{"compound": "A15 Nb3Pb", "space_group": "Pm-3n", "method": "GGA-PBEsol", "volume [Å^3/atom]": 18.6, "measured": "volume = 18.96 Å³/atom (diffraction)"}
{"compound": "YCd", "space_group": "No. 221", "method": "GGA-PBEsol", "second-order elastic constant C44 [GPa]": 46.97, "VRH Poisson's ratio": 0.294, "v_L (polycrystal) [km s⁻¹]": 3.977, "polycrystalline transverse sound velocity [km s⁻¹]": 2.147, "Debye temperature from elastic constants [K]": 243.7}
{"compound": "BaLaPt2", "space_group": "P21/m", "method": "r²SCAN", "logarithmic moment ω_log of the Eliashberg spectral function at the r2SCAN level [meV]": 8.0, "λ_ep⟨(ħω)²⟩ [meV²]": 26}
{"compound": "V6RhGa", "space_group": "Pm-3", "method": "r²SCAN", "electrical resistivity at 300 K [uOhm cm]": 97.5}
{"compound": "CaMgO2", "space_group": "No. 123", "method": "GGA-PBEsol", "polycrystalline transverse sound velocity [km s⁻¹]": 5.246, "Debye temperature from elastic constants [K]": 759.1}
{"compound": "K2AlF5", "space_group": "P4/mmm", "method": "DD-r2SCANH", "DD-r2SCANH minimum direct gap minus fundamental gap [eV]": 0.04}
{"compound": "Rb4Sb2O5", "space_group": "No. 12", "method": "r²SCAN", "total magnetic moment per atom [μB per atom]": 0.00}
{"compound": "GaP containing 10^17.24 Zn atoms/cm³, grown at 650 °C and anion richness 0.5 (0 = anion-poor, 1 = anion-rich)", "method": "r2SCAN", "remark": "in holes, at the solubility limit", "doping limit in cm⁻³ (log10)": 19.69}
{"compound": "zinc-blende SiGe", "space_group": "No. 216", "system": "-0.8% biaxial strain in the (001) plane", "method": "GGA-PBEsol", "remark": "without LO-TO splitting", "ω_max(Γ) [1/cm]": 415, "measured": "Si0.5Ge0.5 (diamond-type random alloy, Fd-3m): highest zone-centre phonon = 490 cm⁻¹ (film, 300 K, Raman scattering)"}
{"compound": "CsBrCl2", "space_group": "No. 62", "method": "DD-r2SCANH with spin-orbit coupling", "DD-r2SCANH minimum direct gap minus fundamental gap [eV]": 0.03}
{"compound": "L21 TiCu2Al", "system": "at 4 GPa", "method": "GGA-PBEsol", "remark": "without LO-TO splitting", "ω_max(Γ) [1/cm]": 307}
{"compound": "Rb2TeI2Cl4", "space_group": "No. 2", "method": "r2SCAN+rVV10", "static ε_r": 8.7}
{"compound": "Li3AlP2", "space_group": "No. 72", "method": "DD-r2SCANH", "computed band gap [eV]": 2.57, "measured": "Li3AlP2 (orthorhombic, Cmce): band gap = 2.75 eV (approximate value)"}
{"compound": "Rb2OsO4", "space_group": "No. 189", "method": "r²SCAN", "formation energy per atom [eV atom⁻¹]": -1.52}
{"compound": "CaCO3", "space_group": "No. 62", "system": "+1.6% biaxial strain in the (001) plane", "method": "HSE06@PBE", "computed band gap [eV]": 7.08}
{"compound": "Na2TiGeO5", "space_group": "P4/nmm", "method": "r²SCAN", "static ε_r": 10.7}
{"compound": "PrPt2H2", "space_group": "P6/mmm", "system": "(11-20) surface", "method": "r²SCAN", "E_surf [J m-2]": 1.11}
{"compound": "MgRhB", "space_group": "No. 216", "method": "r²SCAN", "total magnetic moment per atom [μB per atom]": 0.00}
{"compound": "BaSrZrTiO6", "space_group": "No. 25", "system": "+1.5% uniaxial strain along [001], other dimensions held", "method": "HSE", "computed lowest direct band-gap energy E_dir [eV]": 4.016}
{"compound": "tetragonal double perovskite Sr2GaSbO6", "method": "a calculation of effective masses (r2SCAN on HSE06's structure, without spin-orbit coupling)", "m_h* along the lightest direction [mₑ]": 1.05, "m_h* along the heaviest direction [mₑ]": 2.62, "energy separation to the next band at the valence band maximum [eV]": 0.00, "minimum energy separation to the next conduction band for states near the CBM [eV]": 3.83, "minimum VB1–VB2 splitting over states near the VBM [eV]": 0.00}
{"compound": "B2 RhIn", "method": "GGA-PBE", "density of states within about 0.2 eV of the Fermi energy [states/eV per atom]": 0.589, "average Fermi velocity [10⁵ m/s]": 3.738}
{"compound": "Li2MnF4", "space_group": "No. 65", "system": "+1% biaxial strain in the (001) plane", "method": "MACE-MPA-0 (machine-learned potential)", "volume [Å^3/atom]": 12.4}
{"compound": "rock-salt SrS", "system": "+3% biaxial strain in the (111) plane", "method": "GGA-PBEsol", "strain energy [meV atom⁻¹]": 13.28, "avg. in-plane stress (+ = tension) [GPa]": 2.607}
{"compound": "MgS", "space_group": "No. 186", "method": "GGA-PBEsol", "second-order elastic constant C33 [GPa]": 88.05, "second-order elastic constant C44 [GPa]": 16.51, "VRH Poisson's ratio": 0.359, "v_L (polycrystal) [km s⁻¹]": 6.300, "polycrystalline transverse sound velocity [km s⁻¹]": 2.954, "Debye temperature from elastic constants [K]": 350.6}